Simulation summary

monoclinic Ce$_2$Si$_2$O$_7$ | r2SCAN+U | modulus of rigidity 35.7 GPa | Young's modulus E 94.2 GPa | Poisson's ratio 0.32 | theoretical density 4.79 g/cm³ | bulk modulus under hydrostatic loading 83.2 GPa | universal elastic anisotropy (A$_U$) 1.6 [measured: density = 4.84 g/cm³ (type G (pseudo-orthorhombic, P21/n), powder, X-ray density)]
SrIrPtAl$_2$ (P4/nmm) | r2SCAN meta-GGA | modulus of rigidity 44.1 GPa | Young's modulus E 117 GPa | Poisson's ratio 0.32 | theoretical density 9.08 g/cm³ | bulk modulus under hydrostatic loading 110 GPa | universal elastic anisotropy (A$_U$) 0.08
Y$_6$Ag$_5$Ga (Cmmm) | r2SCAN meta-GGA | modulus of rigidity 31.7 GPa | Young's modulus E 82.9 GPa | Poisson's ratio 0.31 | theoretical density 6.67 g/cm³ | bulk modulus under hydrostatic loading 72.1 GPa | universal elastic anisotropy (A$_U$) 0.15
NaInI$_4$ (P2$_1$/c) | r2SCAN+rVV10 | modulus of rigidity 5.5 GPa | Young's modulus E 14.0 GPa | Poisson's ratio 0.27 | theoretical density 4.36 g/cm³ | bulk modulus under hydrostatic loading 9.9 GPa | universal elastic anisotropy (A$_U$) 0.14
MgIn$_2$Bi$_2$ (Cm) | r2SCAN+rVV10 | modulus of rigidity 7.1 GPa | Young's modulus E 19.8 GPa | Poisson's ratio 0.39 | theoretical density 7.35 g/cm³ | bulk modulus under hydrostatic loading 22.2 GPa | universal elastic anisotropy (A$_U$) 4.6
Ag$_3$CuS$_2$ (I4$_1$/a) | r2SCAN meta-GGA | modulus of rigidity 10.1 GPa | Young's modulus E 28.1 GPa | Poisson's ratio 0.39 | theoretical density 6.50 g/cm³ | bulk modulus under hydrostatic loading 37.1 GPa | universal elastic anisotropy (A$_U$) 0.78 [measured: Ag3CuS2 (jalpaite, I41/amd): density = 6.82 g/cm³]
Sc$_4$N (C2/c) | r2SCAN meta-GGA | modulus of rigidity 38.3 GPa | Young's modulus E 98.4 GPa | Poisson's ratio 0.29 | theoretical density 3.25 g/cm³ | bulk modulus under hydrostatic loading 76.7 GPa | universal elastic anisotropy (A$_U$) 2.5
ScVPt$_6$ (P4/mmm) | r2SCAN meta-GGA | modulus of rigidity 106 GPa | Young's modulus E 277 GPa | Poisson's ratio 0.30 | theoretical density 17.2 g/cm³ | bulk modulus under hydrostatic loading 236 GPa | universal elastic anisotropy (A$_U$) 0.28
MgGeP$_2$ (I$\bar{4}$2d) | r2SCAN meta-GGA | modulus of rigidity 35.1 GPa | Young's modulus E 90.5 GPa | Poisson's ratio 0.29 | theoretical density 2.99 g/cm³ | bulk modulus under hydrostatic loading 71.1 GPa | universal elastic anisotropy (A$_U$) 0.93 [measured: MgGeP2 (sphalerite, F-43m): density = 2.92 g/cm³ (298 K, X-ray)]
Sc$_2$Cr$_4$Al$_3$C$_3$ (C2/c) | r2SCAN meta-GGA | modulus of rigidity 113 GPa | Young's modulus E 267 GPa | Poisson's ratio 0.18 | theoretical density 4.51 g/cm³ | bulk modulus under hydrostatic loading 139 GPa | universal elastic anisotropy (A$_U$) 0.05
brannerite-type ZnV$_2$O$_6$ (C2/m) | r2SCAN meta-GGA | modulus of rigidity 37.4 GPa | Young's modulus E 93.1 GPa | Poisson's ratio 0.24 | theoretical density 4.36 g/cm³ | bulk modulus under hydrostatic loading 28.0 GPa | universal elastic anisotropy (A$_U$) 5.8 [measured: bulk modulus = 129 GPa (monoclinic ambient phase, 300 K, high-pressure synchrotron powder XRD); ZnV2O6 (C2): density = 4.38 g/cm³ (single crystal, X-ray density)]
Zr$_2$TiNi$_3$PdAs$_4$ (Pm) | r2SCAN meta-GGA | modulus of rigidity 60.1 GPa | Young's modulus E 158 GPa | Poisson's ratio 0.31 | theoretical density 7.53 g/cm³ | bulk modulus under hydrostatic loading 140 GPa | universal elastic anisotropy (A$_U$) 0.15